composition, source, cell volume
"YMnO3 (orthorhombic perovskite, paraelectric, Pnma, 20 atoms per cell, single crystal, 50 K, Pbnm setting, single-crystal synchrotron x-ray diffraction)", experimental, "224.2 Å³, or 11.21 Å³ per atom"
"MnPHO3 (P21/c, Z = 8, diffraction)", experimental, "566.5 Å³, or 11.80 Å³ per atom"
"Tl2CuC2O6 (P21/c, Z = 4, diffraction)", experimental, "630.4 Å³, or 14.33 Å³ per atom"
"PbS (cubic, Fm-3m, Z = 4)", experimental, "206.4 Å³, or 25.80 Å³ per atom"
"EuSe2 (tetragonal, I4/mcm, 12 atoms per cell, single crystal, 273 K, single-crystal X-ray diffraction)", experimental, "321.5 Å³, or 26.79 Å³ per atom"
"NaCe3GeS7 (hexagonal, P63, 24 atoms per cell, single crystal)", experimental, "525.4 Å³, or 21.89 Å³ per atom"
"EuF2 (Fm-3m, 12 atoms per cell, powder)", experimental, "197.1 Å³, or 16.43 Å³ per atom"
"MgV2O4 (spinel, Fd-3m, 56 atoms per cell)", experimental, "591.4 Å³, or 10.56 Å³ per atom"
"UCoGe (orthorhombic TiNiSi type, Pnma, 12 atoms per cell, 300 K, Pnma setting, powder X-ray diffraction)", experimental, "207.9 Å³, or 17.33 Å³ per atom"
"As2NiO4 (tetragonal, P42/mbc, Z = 4)", experimental, "382.1 Å³, or 13.64 Å³ per atom"
"Nb3Si (Pm-3n, 8 atoms per cell, X-ray diffraction)", experimental, "131.9 Å³, or 16.49 Å³ per atom"
"GdH2 (fcc, Fm-3m, Z = 4)", experimental, "149.1 Å³, or 12.43 Å³ per atom"
"NaNdGa4Se8 (Fddd, Z = 16, 293 K, diffraction)", experimental, "5621 Å³, or 25.09 Å³ per atom"
"ZrSnH4NF7 (Pmna, 56 atoms per cell, diffraction)", experimental, "653.5 Å³, or 11.67 Å³ per atom"
"B2O3 (P3121, Z = 3)", experimental, "135.8 Å³, or 9.05 Å³ per atom"
"La (bcc, Im-3m, 2 atoms per cell, 1160 K)", experimental, "77.09 Å³, or 38.55 Å³ per atom"
"MgMoN2 (P63/mmc, 8 atoms per cell, powder XRD)", experimental, "77.41 Å³, or 9.68 Å³ per atom"
"Co3Mo3C (Fd-3m, Z = 16, 295 K, time-of-flight powder neutron diffraction)", experimental, "1352 Å³, or 12.07 Å³ per atom"
"Mo6S6I2 (R-3, hexagonal axes, Z = 3)", experimental, "840.2 Å³, or 20.00 Å³ per atom"
"AlP (F-43m, Z = 4, 298 K)", experimental, "163.1 Å³, or 20.39 Å³ per atom"
"Li3Sb (β, BiF3 type, Fm-3m, 16 atoms per cell)", experimental, "283.9 Å³, or 17.74 Å³ per atom"
"LiFeAs (P4/nmm, 6 atoms per cell, X-ray powder diffraction)", experimental, "91.46 Å³, or 15.24 Å³ per atom"
"WSi2 (CrSi2 type, hexagonal, P6222, Z = 3, 300 K)", experimental, "118.3 Å³, or 13.14 Å³ per atom"
"BaNdSn2S6 (Pmc21, 40 atoms per cell, 153 K, diffraction)", experimental, "938.3 Å³, or 23.46 Å³ per atom"
"Cs3Cr2I9 (form II, R-3c, hexagonal axes, Z = 6, neutron powder diffraction)", experimental, "3569 Å³, or 42.49 Å³ per atom"
"InAs (zincblende, F-43m, Z = 4, 298 K)", experimental, "222.2 Å³, or 27.78 Å³ per atom"
"NaF (fcc, Fm-3m, 8 atoms per cell, 299 K)", experimental, "99.54 Å³, or 12.44 Å³ per atom"
"Ni (Fm-3m, 4 atoms per cell, polycrystal, grazing-incidence XRD)", experimental, "43.84 Å³, or 10.96 Å³ per atom"
"Sc (hcp (A3), P63/mmc, 2 atoms per cell)", experimental, "49.81 Å³, or 24.91 Å³ per atom"